Within SCAN+rVV10, PbZrSe$_{3}$ in Pm$\bar{3}$m is found to have an average volume per atom of 28.1 Å³ per atom. Within r2SCAN meta-GGA, LaRhPO in P4/nmm is found to have an imaginary dielectric function ε$_{2}$ (interband only) at 0.5 eV of 7.2, an imaginary dielectric function ε$_{2}$ (interband only) at 0.75 eV of 7.4, an imaginary dielectric function ε$_{2}$ (interband only) at 1 eV of 7.2, an imaginary dielectric function ε$_{2}$ (interband only) at 1.25 eV of 3.3, an imaginary dielectric function ε$_{2}$ (interband only) at 1.5 eV of 1.9 and an imaginary dielectric function ε$_{2}$ (interband only) at 2 eV of 6.2. Fe$_{7}$Ni$_{5}$ in Cmmm was studied in PBEsol+DMFT at 600 K with a fixed double counting, where its magnetic-ion share of the DMFT DOS at the gap edge where that share is smaller (0 if gapless or if a wide band sets the gap) equals 0.00 % and its mean persistent Fe moment (DMFT) equals 2.07 Bohr magnetons. Within r2SCAN+rVV10, CrVO4-type indium orthophosphate is found to have a compression modulus of 104 GPa. As measured, InPO4 (Cmcm) has a bulk modulus of 97 GPa (powder, synchrotron XRD in a diamond anvil cell).